Calculated properties

Q: What does HSE06+BSE give for C4Cl3CoO4Si in R3 (-0.75% uniaxial strain along [11-20])?
A: The energy of the lowest bright exciton is 3.108 eV and the refractive index at 589 nm with excitons is 1.794.

Q: What does AMSET without the carriers' screening of phonons (r²SCAN's bands fitted to HSE06's, with spin-orbit coupling) give for gallium(III) telluride in Cc, no. 9?
A: The Seebeck coefficient with 10¹⁹ holes per cm³ at 600 K by AMSET is 296 μV/K, the rate at which polar phonons scatter holes in the pure crystal at 600 K is 81.4 per ps, the share of polar phonons in the pure crystal's scattering of holes at 600 K is 90 % and the conductivity with 10¹⁹ holes per cm³ at 600 K by AMSET is 55 S/cm.

Task: estimate the r2SCAN meta-GGA result for Ga$_2$Ca$_3$ in Immm, no. 71.
Answer: volume 27.1 Å³ per atom

Task: estimate the r2SCAN meta-GGA result for bismuth phosphate in P2$_1$/m, no. 11.
Answer: calculated least direct gap slope with log volume 1.55 eV and hydrostatic bulk modulus 55.4 GPa
As measured, BiPO4 (monazite-type monoclinic (phase II), P21/c) has a bulk modulus of 101 GPa (300 K, high-pressure powder XRD).

Q: What does r²SCAN+rVV10 with HSE06 band edges give for antisite barium on the indium sublattice in In$_2$Ba$_3$P$_4$ in C2/c, no. 15 (growth conditions giving the lowest defect formation energy)?
A: The formation energy with Fermi level at valence band top (charge +1) is 1.54 eV and the formation energy with Fermi level at valence band top (charge -1) is 2.83 eV.

Task: estimate the r²SCAN+rVV10 result for Pr$_9$Sb$_5$O$_5$ in P4/n, no. 85.
Answer: volume 25.8 Å³ per atom
Experimentally, it has a volume of 25.15 Å³/atom (296 K, diffraction).

Task: estimate the MACE-MPA-0 (machine-learned potential) result for the (110) YK$_2$O$_6$I surface in Fm$\bar{3}$m, no. 225 (5.8 Å slab).
Answer: surface energy 1.00 J/m²

Task: estimate the r²SCAN+rVV10 result for CuPr₄Br₅ in C2/m.
Answer: resistivity times mean free path along worst axis 182 ×10⁻¹⁶ Ω m²